crystal	space group	expt.	theory	result
spinel manganese ferrite	-	ordered moment = 4.6 μB (spinel, for Mn, 4.2 K, tetrahedral A-site average, about 81% Mn, rest Fe, neutron diffraction), ordered moment = 4.6 μB (spinel, powder, for Fe, 4.2 K, mean over octahedral B site, mostly Fe, some Mn, neutron diffraction)	PBE+U	spin contribution to the Mn magnetic moment 3.97 μB; spin contribution to the Fe magnetic moment 3.92 μB
blythite (Mn5Si3O12)	-	-	r2SCANh	spin contribution to the Mn magnetic moment 4.38 μB
Mn2Mo3O8	P63mc, #186	ordered moment = 4.3 μB (for Mn, 4.2 K, neutron powder diffraction)	BEEF-vdW	spin contribution to the Mn magnetic moment 4.06 μB; spin contribution to the Mo magnetic moment 0.00 μB